Computed values

Formula; Space group; Theory; Remark; Result; observed
CuLi3S6Zr2; C2/m; HSE06; -; "theoretical least direct gap 1.39 eV; theoretical band gap with spin-orbit coupling 1.39 eV"; -
AgBaCdCl6; C2; HSE06; -; theoretical least direct gap 1.70 eV; -
Ac2CIN3; Cmmm; r²SCAN; -; "theoretical least direct gap 2.42 eV; theoretical band gap with spin-orbit coupling 1.72 eV"; -
Cu2Rb2Te4Th; C2/m; HSE06; -; "theoretical least direct gap 1.00 eV; theoretical band gap with spin-orbit coupling 0.89 eV; theoretical least direct gap with spin-orbit coupling 0.89 eV"; -
CsUWO6; Imma; HSE06; -; theoretical least direct gap 2.49 eV; -
Ni3P2Se8; P-3m1; HSE06; -; "theoretical least direct gap 1.43 eV; theoretical band gap with spin-orbit coupling 1.34 eV"; -
CuMn2O12P3; P-1; r2SCAN+U; -; theoretical least direct gap 1.10 eV; -
GaNaTe2; I4/mcm; HSE06; -; "theoretical least direct gap 1.03 eV; theoretical band gap with spin-orbit coupling 0.76 eV"; -
C22H14F2; P-1; HSE06; -; "theoretical least direct gap 3.85 eV; theoretical band gap with spin-orbit coupling 3.78 eV"; -
Li8NpTe6; R-3; HSE06; -; theoretical least direct gap 1.74 eV; -
Mg2S8Ti3V; Cm; HSE06; -; theoretical least direct gap 1.21 eV; -
stannite CuInS4Zn2; -; HSE06; -; "theoretical least direct gap 2.05 eV; theoretical band gap with spin-orbit coupling 2.03 eV"; -
Sr6Co3FeO12; C2; HSE06; In HSE06's run a moment on Co fell from 1.80 to 0.01 μB. In many like cases that we examined, a state that kept its moment lay lower in HSE06, so this gap may be a higher state's, and far off; theoretical least direct gap 2.74 eV; -
pre-perovskite lead titanate; I4/m; HSE06; -; "theoretical least direct gap 3.51 eV; theoretical band gap with spin-orbit coupling 3.46 eV; theoretical least direct gap with spin-orbit coupling 3.46 eV"; -
Br6CaHoK; P-31c; HSE06; 4f levels left out; theoretical least direct gap 5.84 eV; -
LaN2PaSe; I4mm; r²SCAN; -; "theoretical least direct gap 1.88 eV; theoretical band gap with spin-orbit coupling 1.69 eV"; -
GaHgSbTe; R3m; HSE06; -; "theoretical least direct gap 0.23 eV; theoretical band gap with spin-orbit coupling 0.00 eV"; -
Fe2I8Rh; Cm; r2SCAN+U+rVV10; -; "theoretical least direct gap 0.80 eV; theoretical band gap with spin-orbit coupling 0.63 eV"; -
Ag2HgI4 (silver tetraiodomercurate); P2/m; HSE06+D3; -; "theoretical least direct gap 1.62 eV; theoretical band gap with spin-orbit coupling 1.45 eV; density 6.46 g/cm³; energy above competing phases 24 meV/atom"; Ag2HgI4 (I-4): band gap 2.45 eV (nanostructure, diffuse reflectance), density 5.93 g/cm³
KS5SiTa; P-1; r²SCAN; -; "theoretical least direct gap 1.17 eV; theoretical band gap with spin-orbit coupling 1.16 eV"; -
AgPSe4; C2/c; HSE06; -; "theoretical least direct gap 1.15 eV; theoretical band gap with spin-orbit coupling 1.15 eV"; -
KBaLaBr6; P-31c; HSE06; -; "theoretical least direct gap 5.66 eV; theoretical band gap with spin-orbit coupling 5.47 eV; theoretical least direct gap with spin-orbit coupling 5.55 eV"; -
Cl5CsFeTl2; I4/mcm; r2SCAN+U+rVV10; -; "theoretical least direct gap 2.93 eV; theoretical band gap with spin-orbit coupling 2.82 eV"; -
SrSc2O4 (strontium scandate); Cmcm; PBE0; -; "theoretical least direct gap 5.35 eV; theoretical band gap with spin-orbit coupling 5.24 eV; density 4.57 g/cm³; energy above competing phases 34 meV/atom"; SrSc2O4 (Pnma): density 4.59 g/cm³